{"formula": "ScPtAl", "sg": "Pnma", "xc": "DFT-r2SCAN", "net magnetic moment μ [μB/atom]": 0.00}
{"formula": "Pt₃CuAl₈", "sg": "Pm3̄m, no. 221", "xc": "DFT-r2SCAN", "minimum plasma energy over polarizations [eV]": 7.17, "flat-surface solar absorptance [%]": 20, "−ε′/ε″ (532 nm)": 2.51, "reflectance at 532 nm [%]": 79, "visible light transmittance of a film 10 nm thick [%]": 57, "polarization-dependent reflectance difference (532 nm) [points]": 0}
{"formula": "TaOF3", "sg": "I4/m", "xc": "r2SCAN+rVV10", "ρ [g/cm3]": 6.34, "signed distance to the hull of all other phases (positive above) [meV per atom]": 44, "E_coh per atom [eV/atom]": 6.17}
{"formula": "ZrCu₂Zn(111) surface", "sg": "Fm3̄m, no. 225", "xc": "r2SCAN+rVV10", "γ_surf [J m-2]": 2.20}
{"formula": "Ag2ZrCl6", "sg": "P-31m", "xc": "DFT-HSE06", "theoretical minimum direct band gap [eV]": 3.70}
{"formula": "InGaS₂", "sg": "P1̄, no. 2", "xc": "DD-r2SCANH with spin-orbit coupling", "DD-r2SCANH minimum direct gap minus fundamental gap [eV]": 0.22}
{"formula": "AcCdSnH", "sg": "P3m1, no. 156", "xc": "r2SCAN+rVV10, averaged at 300 K", "direction-averaged hole mass [m₀]": 0.14}
{"formula": "LiI", "sg": "P63mc", "xc": "DFT-PBEsol", "remark": "without LO-TO splitting", "maximum zone-center phonon frequency (no LO-TO splitting) [cm-1]": 311, "lab value": "LiI (Fm-3m): highest zone-centre phonon 144 cm⁻¹ (film, far-infrared transmission)"}
{"formula": "Mo₂RhPt", "sg": "P4mm, no. 99", "xc": "DFT-PBE", "DOS within ~0.2 eV of EF [states/eV per atom]": 0.681, "average Fermi velocity [10⁵ m/s]": 4.657}
{"formula": "Cs4Na2TlP3", "sg": "Fmm2", "xc": "DFT-r2SCAN", "theoretical minimum direct band gap [eV]": 1.06}
{"formula": "Na2NiRh3B4", "sg": "C222", "xc": "DFT-r2SCAN", "ρ [g/cm3]": 5.66, "E_coh per atom [eV/atom]": 5.05, "electronic density of states at the Fermi level N(EF) [per eV per atom]": 0.169}
{"formula": "Cd₃AsI₃", "sg": "Cm, no. 8", "xc": "DFT-r2SCAN", "net magnetic moment μ [μB/atom]": 0.00}
{"formula": "TiNbC", "sg": "P3m1, no. 156", "xc": "DFT-PBE", "ΔEf [eV/atom]": -0.58}
{"formula": "TiIrAl", "sg": "I4mm, no. 107", "xc": "DFT-PBEsol", "ρ [g/cm3]": 10.07, "average nearest-neighbour interatomic distance [angstrom]": 2.615, "cell parameter a [angstrom]": 2.928, "length of lattice vector c [angstrom]": 10.27, "mean Ir-site bond distance (CN = 12) [angstrom]": 2.724}
{"formula": "vacancy-ordered double perovskite cesium titanium(IV) chloride", "case": "(001) biaxial strain, ε∥ = +1.6%, ε⊥ = 0", "xc": "PET-OMAD-S (machine-learned potential)", "elastic strain energy [meV per atom]": 1.256, "⟨σ∥⟩ (tension positive) [GPa]": 0.404}
{"formula": "GaAlP2", "sg": "P3m1", "case": "+2% uniaxial strain along [0001], other dimensions held", "xc": "DFT-PBE", "elastic strain energy [meV per atom]": 4.386, "σ (uniaxial, tension positive) [GPa]": 3.293}
{"formula": "Rb2LiVCl6", "sg": "P-3m1", "xc": "r2SCAN+rVV10", "average volume per atom [Å³ per atom]": 24.6}
{"formula": "B2 MgY", "sg": "Pm3̄m, no. 221", "xc": "DFT-PBEsol", "cell parameter a [angstrom]": 3.758, "ρ [g/cm3]": 3.542, "average nearest-neighbour interatomic distance [angstrom]": 3.255, "minimum distance from Mg to its nearest neighbors [angstrom]": 3.255, "longest Mg–X distance (X = first-shell neighbor) [angstrom]": 3.255, "lab value": "a = 3.79 Å (CsCl type, 298 K)"}
{"formula": "CrPt₂Zn₂", "sg": "I4mm, no. 107", "xc": "DFT-PBE", "net magnetic moment μ [μB/atom]": 0.00}
{"formula": "Mo₂PH", "sg": "P6₃/mmc, no. 194", "xc": "linear response in PBEsol", "electron-phonon coupling constant λ": 0.27}
{"formula": "T2-MgAl₂C₂", "case": "-1.6% isotropic strain within the (112̄0) plane", "xc": "DFT-PBEsol", "cell parameter a [angstrom]": 3.340, "length of lattice vector c [angstrom]": 5.680, "ρ [g/cm3]": 3.060, "average nearest-neighbour interatomic distance [angstrom]": 2.078, "minimum distance from C to its nearest neighbors [angstrom]": 1.989, "longest C–X distance (X = first-shell neighbor) [angstrom]": 2.176, "lab value": "unstrained MgAl2C2 (P-3m1): a = 3.377 Å"}
{"formula": "Cu₄Ga", "sg": "I4/m, no. 87", "xc": "DFT-r2SCAN", "G [GPa]": 38, "tensile modulus [GPa]": 106}
{"formula": "Li2Ba3Au4", "sg": "I4/mmm", "xc": "DFT-r2SCAN", "ρ [g/cm3]": 8.24, "signed distance to the hull of all other phases (positive above) [meV per atom]": 20, "E_coh per atom [eV/atom]": 3.21, "electronic density of states at the Fermi level N(EF) [per eV per atom]": 0.62}
{"formula": "Na₃Sm₂Tl₄", "sg": "P3̄m1, no. 164", "xc": "DFT-r2SCAN", "average volume per atom [Å³ per atom]": 27.9}